According to r2SCAN, at 300 K with vibrations, calcite-type ScBO3 [R-3c] has an equilibrium volume at 300 K (r2SCAN + phonons) of 10.12 Å3/atom. Experimentally, it has a volume of 9.93 Å³/atom (diffraction).

According to r2SCAN, at 300 K with vibrations, Ni15PtGe4 [P4/mmm] has an equilibrium volume at 300 K (r2SCAN + phonons) of 11.36 Å3/atom.

According to r2SCAN, at 300 K with vibrations, CaO3 [Aea2] has an equilibrium volume at 300 K (r2SCAN + phonons) of 12.26 Å3/atom.

According to r2SCAN, at 300 K with vibrations, Zn2SiO4 [I-42d] has an equilibrium volume at 300 K (r2SCAN + phonons) of 11.39 Å3/atom. When Zn2SiO4 (R-3) is measured, the volume is 12.42 Å³/atom (diffraction).

According to r2SCAN, at 300 K with vibrations, monoclinic Cu6Sn5 has an equilibrium volume at 300 K (r2SCAN + phonons) of 17.96 Å3/atom. Experiment gives it a volume of 17.78 Å³/atom (diffraction).